Calculated properties

[r2SCAN+rVV10] Sr2SiSe4 (Ama2): hull distance = 10 meV per atom, cohesive energy of the solid = 4.40 eV per atom, ρ = 4.36 g/cc
[r2SCAN+rVV10] BaCuScTeS2 (Cmcm): hull distance = 86 meV per atom, cohesive energy of the solid = 4.86 eV per atom, ρ = 4.86 g/cc, ΔEf with SOC = -1.648 eV per atom
[r2SCAN] NaCaTiTaO6 (Pc): hull distance = 12 meV per atom, cohesive energy of the solid = 6.45 eV per atom, ρ = 5.64 g/cc, ΔEf with SOC = -3.160 eV per atom
[r2SCAN] Sr3(BO3)As (P63/mmc): hull distance = 0.0 meV per atom, cohesive energy of the solid = 5.47 eV per atom, ρ = 4.19 g/cc
[r2SCAN+rVV10] HgCdBr2 (R-3m): hull distance = 80 meV per atom, cohesive energy of the solid = 1.97 eV per atom, ρ = 6.36 g/cc, ΔEf with SOC = -0.681 eV per atom
[r2SCAN+rVV10] LiCeYS4 (Imma): hull distance = 84 meV per atom, cohesive energy of the solid = 5.26 eV per atom, ρ = 3.43 g/cc
[r2SCAN+rVV10] C11H17NO5 (P21): hull distance = 255 meV per atom, cohesive energy of the solid = 4.52 eV per atom, ρ = 1.37 g/cc
[r2SCAN] MgZnSeS (P3m1): hull distance = 86 meV per atom, cohesive energy of the solid = 3.34 eV per atom, ρ = 3.66 g/cc
[r2SCAN+U] MnVF4 (P21/c): hull distance = 2 meV per atom, ρ = 3.92 g/cc
[r2SCAN+rVV10] Ce(NH3)6(BH4)3 (P21212): hull distance = 0.0 meV per atom, cohesive energy of the solid = 3.45 eV per atom, ρ = 1.51 g/cc
[r2SCAN+rVV10] Cs3Hg2Br7 (Cmmm): hull distance = 14 meV per atom, cohesive energy of the solid = 2.50 eV per atom, ρ = 5.33 g/cc, ΔEf with SOC = -1.315 eV per atom
[r2SCAN+rVV10] CH3N2ORb (Pbca): hull distance = 17 meV per atom, cohesive energy of the solid = 4.24 eV per atom, ρ = 2.68 g/cc
[r2SCAN] Ca4NdO(BO3)3 (Cm) (remark: 4f levels left out): hull distance = 0.0 meV per atom, ρ = 3.60 g/cc
[r2SCAN+rVV10] silver indium telluride (P-4m2): hull distance = 10 meV per atom, cohesive energy of the solid = 3.02 eV per atom, ρ = 5.94 g/cc, ΔEf with SOC = -0.309 eV per atom [measured: AgInTe2 (I-42d): cohesive energy = 2.68 eV per atom (mass spectrometry); AgInTe2 (chalcopyrite, I-42d): density = 6.05 g/cm³ (298 K); AgInTe2 (I-42d): formation enthalpy = -115.1 kJ/mol (powder, 298 K, solid-state EMF at 420-489 K)]
[r2SCAN+rVV10] PrOI (P4/nmm) (remark: 4f levels left out): hull distance = 0.0 meV per atom, ρ = 6.07 g/cc, ΔEf with SOC = -2.945 eV per atom
[r2SCAN] Cs4NaPu3O12 (Im-3m): hull distance = 2 meV per atom, cohesive energy of the solid = 4.82 eV per atom, ρ = 7.13 g/cc, ΔEf with SOC = -2.512 eV per atom
[r2SCAN] CaCuO2 (Cmmm): hull distance = 57 meV per atom, cohesive energy of the solid = 4.87 eV per atom, ρ = 4.80 g/cc
[r2SCAN+rVV10] CsCuPuSe3 (Cmcm): hull distance = 0.0 meV per atom, cohesive energy of the solid = 4.17 eV per atom, ρ = 6.52 g/cc, ΔEf with SOC = -1.386 eV per atom
[r2SCAN+rVV10] CsBa2YI8 (P2/m): hull distance = 109 meV per atom, cohesive energy of the solid = 3.56 eV per atom, ρ = 4.11 g/cc, ΔEf with SOC = -1.775 eV per atom
[r2SCAN+rVV10] LiBiNpS4 (Imma): hull distance = 21 meV per atom, cohesive energy of the solid = 4.33 eV per atom, ρ = 5.39 g/cc, ΔEf with SOC = -1.213 eV per atom
[r2SCAN] VO(SeO4) (C2/c): hull distance = 124 meV per atom, cohesive energy of the solid = 4.49 eV per atom, ρ = 4.01 g/cc
[r2SCAN+rVV10] La7SbSe5 (Cmcm): hull distance = 41 meV per atom, cohesive energy of the solid = 5.49 eV per atom, ρ = 6.36 g/cc, ΔEf with SOC = -1.961 eV per atom
[r2SCAN+rVV10] Tl3LaSc2Te6 (C2/m): hull distance = 15 meV per atom, cohesive energy of the solid = 4.04 eV per atom, ρ = 6.71 g/cc, ΔEf with SOC = -1.106 eV per atom
[r2SCAN+U] Th4UO10 (R-3m): hull distance = 8 meV per atom, ρ = 10.15 g/cc